First-principles data

r2SCAN predicts that F$_8$Mg$_2$SnZn [Cmmm, no. 65] has an average volume per atom of 12.9 Å³ per atom. SCAN+rVV10 predicts that inverse Heusler CoFe$_2$Si (+0.75% biaxial strain in the (001) plane) has an average volume per atom of 10.7 Å³ per atom. r2SCAN+rVV10 predicts that CoNb3Te8 [P-6m2] has an average volume per atom of 26.4 Å³ per atom. SevenNet-0 (machine-learned potential) gives AuCrTe$_2$ [R$\bar{3}$m, no. 166] an average volume per atom of 29.4 Å³ per atom. PBEsol predicts that La$_4$OSc$_2$ [I4/mmm, no. 139] has an average volume per atom of 29.0 Å³ per atom. When LiCuVO4 (Imma) is measured, the volume is 10.29 Å³/atom (diffraction). r2SCAN predicts that distorted inverse spinel lithium copper vanadate has an average volume per atom of 10.1 Å³ per atom. r2SCAN+rVV10 predicts that Ag$_2$InTe$_3$ [Cc, no. 9] has an average volume per atom of 32.3 Å³ per atom. LDA predicts that H$_2$N$_2$TiZr [P4mm, no. 99] has an average volume per atom of 10.0 Å³ per atom.